magnesite (MgCO3), at 5 GPa by r2SCAN meta-GGA → lowest optical phonon at the zone centre (negative if imaginary) 234.9 cm⁻¹, mean linear thermal expansion coefficient at 300 K 8.137 10⁻⁶/K, mean Grüneisen parameter at 300 K 1.254, heat capacity at constant pressure at 300 K 73.20 J/(mol K), entropy at 298.15 K 58.90 J/(mol K) [experiment: MgCO3 (R-3c) at ambient pressure: heat capacity 75.5 J/(mol K) (298.15 K, evaluated table of thermochemical data), standard entropy 65.7 J/(mol K) (298 K); MgCO3 (calcite, R-3c) at ambient pressure: linear thermal expansion coefficient 11 10⁻⁶/K; MgCO3 (magnesite, R-3c) at ambient pressure: Grüneisen parameter 1.32 (298 K)]